Computed values

Crystal	Space group	Case	measured	Theory	Result
NiMnO3	R-3	temperature: 300	-	Boltzmann equation in PET-OMat, on a structure that the potential relaxed and DFT didn't	relative coherence contribution to the lattice thermal conductivity at room temperature (BTE, machine-learned potential) 1.00 %; four-phonon scattering fraction for heat-carrying phonons at room temperature (BTE, MLIP) 4.0 %; Λ50 at room temperature (phonon BTE, MLIP) 70.2 nm; 300 K lattice thermal conductivity (LTC) along a from the Peierls–Boltzmann equation using a machine-learned potential 19.98 W/m-K; lattice thermal conductivity κb at room temperature from BTE calculations with an ML potential 19.98 W/m-K; κph ∥ c (300 K, BTE, ML potential) 17.95 W/m-K
Ta2Ba3Se9	P21/c, No. 14	structure from r2SCAN with the rVV10 vdW correction	band gap = 1.6 eV (monoclinic Ba3TM2Se9 type, powder, 298 K, UV-vis diffuse reflectance)	DFT-HSE06	computed Eg (direct) 1.92 eV
CaHfSb2	R-3m	-	-	r2SCAN+rVV10	heat of formation -0.91 eV per atom
CuEr2Ge6	Amm2, No. 38	-	-	DFT-r2SCAN	mean Bader basin volume V_Bader of Er 16.1 Å3; mean Bader basin volume V_Bader of Cu 13.9 Å3; mean Bader basin volume V_Bader of Ge 20.8 Å3
InRh2Mg	Fm-3m, No. 225	-	-	HSEsol	lowest optical-branch frequency at the BZ center (negative for an imaginary mode) 182.0 cm⁻¹
NiV2Si	P4/mmm, No. 123	-	-	DFT-r2SCAN	volume 12.2 Å3/atom
MoSi2N4 monolayer/Au(100) interface	-	-	-	r2SCAN+rVV10	Wad (unrelaxed) 0.486 J/m²; out-of-plane spacing between the 2D layer and the electrode 3.108 Å; WF of the contact 5.141 eV; change in E_vac after adding the 2D layer -0.766 eV
CuAg2GeTe4	I-4, No. 82	-	-	r2SCAN+rVV10	imaginary part of the interband dielectric function at 3 eV 6.3; imaginary part of the interband dielectric function at 5 eV 9.5